Simulation summary

Task: estimate the r²SCAN+rVV10 shifted to the HSE06 gap result for Ra3AsBr3 (space group Pm-3m).
Answer: refractive index n (λ → ∞) 2.13, electronic contribution to the dielectric constant 4.55, n(589 nm) 2.36, photon energy hν at the 1 per micron onset of direct absorption 1.60 eV, theoretical absorption onset relative to the band gap 0.01 eV and photon energy hν at the 10 per micron onset of direct absorption 2.03 eV

Q: What does r²SCAN+rVV10 give for Na3AcBi2S6 (space group C2/m)?
A: The occupation n_6s per Bi atom is 2.0, the Bi 6s-band center vs. VBM (occupied states) is -9.39 eV, the occupation n_6p per Bi atom is 2.1, the occupation n_6d per Ac atom is 1.8, the occupation n_5f per Ac atom is 0.5 and the Ac 5f-band center vs. VBM (occupied states) is -3.01 eV.

Task: estimate the r2SCAN result for ordered FeTe1.5Se0.5 (space group Pm).
Answer: theoretical bandgap 0.00 eV

Task: estimate the r2SCAN result for a neutral vanadium antisite on the Br site (next to 3 V) in a sheet of V2CdBr6 (27-atom supercell) (remark: not the ground state; doubtful).
Answer: thickness t measured between outermost atomic centres 3.344 Å, average nearest-neighbor outward relaxation at the defect site -0.363 Å and largest displacement magnitude among host-lattice atoms 0.428 Å

Task: estimate the r²SCAN-L result for HfTa3C2N2 (space group P3m1).
Answer: near-Fermi-level density of states (DOS, window half-width ≈ 0.2 eV) 0.395 states/eV per atom

Q: What does r2SCAN give for Sc2HfZrAs4 (space group P2/m)?
A: The λ at the reflectance dip is 720 nm and the reflectance R(λ_dip) is 33 %.

Task: estimate the r2SCAN result for ScNiRh4In2 (space group P4/mmm).
Answer: nearest-neighbour bond length d(Ni–Rh) 2.67 Å, nearest-neighbour bond length d(Rh–In) 2.67 Å and nearest-neighbour bond length d(Sc–Rh) 2.76 Å

Task: estimate the r²SCAN+rVV10 shifted to the HSE06 gap result for Tl3Tb2HoTe6 (space group C2/m) (remark: 4f levels left out).
Answer: theoretical absorption onset relative to the band gap 1.38 eV, photon energy hν at the 10 per micron onset of direct absorption 2.82 eV, direct absorption coefficient at 589 nm 0.090 per μm and η_max of an ideal 0.5 μm thick solar cell (direct transitions only) 5.2 %

Task: estimate the PBEsol result for the (100) surface of KNa4I5 (space group I4/mmm) (9.3 Å film).
Answer: valence band maximum below the vacuum level 5.52 eV

Task: estimate the r²SCAN+rVV10 result for ZnSb2F8 (space group C2/m).
Answer: formation energy -2.52 eV atom⁻¹

Task: estimate the r²SCAN with HSE06 band edges result for As on Ge's site in Ge7Si25 (space group P1) (site 1a at 1.0 0.99 0.25, in the growth that favours it most).
Answer: E_form at the VBM (q = +1) -0.13 eV and E_form at the VBM (q = 0) 0.90 eV

Task: estimate the HSE06 result for ordered ZnS0.5Te0.5 (space group P3m1) (uniaxial strain ε = +3% along [11-20]).
Answer: theoretical smallest direct gap 1.226 eV, elastic strain energy 4.732 meV/atom and σ_uniaxial (tensile > 0) 2.040 GPa

Task: estimate the HSE06 result for Na2BeSiO4 (space group P21/c).
Answer: theoretical bandgap 6.53 eV

Q: What does r²SCAN with HSE06 band edges give for the Ga_Sn defect in cassiterite (SnO2) (remark: further charges may be stable)?
A: The (0/1−) level relative to the valence band maximum is 0.93 eV and the (0/1−) level's depth below the conduction band minimum is 1.91 eV.

Task: estimate the HSE06 + SOC result for Bi2Ge3S6 (space group C2/m).
Answer: intrinsic S at 300 K -81 uV/K, intrinsic S at 600 K -132 uV/K and intrinsic S at 900 K -114 uV/K

Task: estimate the r²SCAN+rVV10 result for Cs3Ca2PaSe6 (space group C2/m).
Answer: occupation n_5p per Cs atom 6.0, Cs 5p-band center vs. VBM (occupied states) -7.93 eV, occupation n_6d per Pa atom 2.8, occupation n_5f per Pa atom 1.7, Pa 5f-band center vs. VBM (occupied states) -0.56 eV and occupation n_4p per Se atom 5.0

Task: estimate the r2SCAN result for Ca2Pd2AgAu5 (space group P4/mbm).
Answer: 400–700 nm absorption cross section per volume of a sphere in water in the small-particle limit 26 μm²/μm³ and 700–1350 nm absorption cross section per volume of a sphere in water in the small-particle limit 5.5 μm²/μm³

Task: estimate the r²SCAN+rVV10 result for TlHoS2 (space group R-3m).
Answer: K/μ 1.74, longitudinal sound velocity 3.67 km s⁻¹, shear-wave speed c_s 2.10 km s⁻¹, v_m 2.33 km s⁻¹, Debye temp. 236 K and minimum lattice thermal conductivity κ_min 0.51 W m-1 K-1

Q: What does r²SCAN + SOC give for hole-type charge carriers in SrSiF6 (space group R-3m)?
A: The Seebeck coefficient at 300 K and a carrier concentration of 1e+18 cm⁻³ is 647 uV/K, the Seebeck coefficient at 300 K and a carrier concentration of 1e+19 cm⁻³ is 449 uV/K, the Seebeck coefficient at 300 K and a carrier concentration of 1e+20 cm⁻³ is 256 uV/K and the Seebeck coefficient at 300 K and a carrier concentration of 1e+21 cm⁻³ is 93 uV/K.

Q: What does r2SCAN give for ZrSi2 (space group P6222)?
A: The Fermi-level density of states is 0.40 per eV per atom.

Task: estimate the r2SCAN result for the 99Ru Mössbauer resonance in Zr5Ru4Cu (space group P4/mmm).
Answer: average Mössbauer isomer shift (IS) referenced to ruthenium metal -0.02 mm/s

Task: estimate the r2SCAN result for Na2ZnO2 (space group P21/c) (evaluated at temperature T = 300 K).
Answer: upper cut-off frequency enclosing 50% of the integrated spectral thermal conductivity κ(ω) for 100 nm grains 66 cm⁻¹ and upper cut-off frequency enclosing 90% of the integrated spectral thermal conductivity κ(ω) for 100 nm grains 215 cm⁻¹

Q: What does r2SCAN give for Mn2CuAl (space group P4mm)?
A: The spontaneous magnetization is 0.11 T and the spin polarization ratio at the Fermi level is -14 %.

Q: What does PBEsol give for Hf2CrMn (space group Fm-3m)?
A: The net magnetic moment μ is 0.62 μB per atom.

Q: What does HSE06 + SOC give for Sr2SnBiP (space group P21/m)?
A: The Seebeck coefficient at zero doping and 300 K with 1/τ(E) ∝ DOS(E) is -640 uV/K, the Seebeck coefficient at zero doping and 600 K with 1/τ(E) ∝ DOS(E) is -375 uV/K and the Seebeck coefficient at zero doping and 900 K with 1/τ(E) ∝ DOS(E) is -269 uV/K.

Task: estimate the HSE12 result for Ba2Ag3Ga (space group Pmm2).
Answer: near-Fermi-level density of states (DOS, window half-width ≈ 0.2 eV) 0.444 states/eV per atom

Task: estimate the r2SCAN result for CsZn2AsH2 (space group Cmcm).
Answer: formation energy -0.30 eV atom⁻¹

Q: What does HSE06 give for the Al_i defect in ordered Sc0.125Al0.875N (space group Cm)?
A: The (1+/0) level relative to the valence band maximum is 4.35 eV and the (1+/0) level's depth below the conduction band minimum is 1.03 eV.

Q: What does LDA give for cinnabar-type HgSe (under 0.5 GPa pressure) (remark: without LO-TO splitting)?
A: The highest Γ-point phonon frequency is 210 cm⁻¹.
Experiment gives HgSe (F-43m) at ambient pressure a highest zone-centre phonon of 133 cm⁻¹ (90 K, Raman scattering).

Q: What does r²SCAN+rVV10 shifted to the HSE06 gap give for HgRuCl6 (space group C2/m)?
A: The theoretical absorption onset relative to the band gap is 0.16 eV, the photon energy hν at the 10 per micron onset of direct absorption is 2.75 eV, the direct absorption coefficient at 589 nm is 0.00 per μm and the η_max of an ideal 0.5 μm thick solar cell (direct transitions only) is 14.9 %.

Task: estimate the a model fitted to full electron-phonon transport (PBEsol, on bands fitted to HSE06's) result for ZnPtS2 (space group P42/mmc) (carriers: both).
Answer: optimized power factor S²σ for electron doping (directional mean, model calibrated on full matrix elements) 28 μW/(cm K²)

Q: What does GW (G0W0@PBE) give for cubic SrCl2 (-4.5% equibiaxial strain in (001))?
A: The theoretical smallest direct gap is 7.654 eV.
As measured, unstrained SrCl2 (Fm-3m) has a band gap of 7.5 eV (Cl K and L2).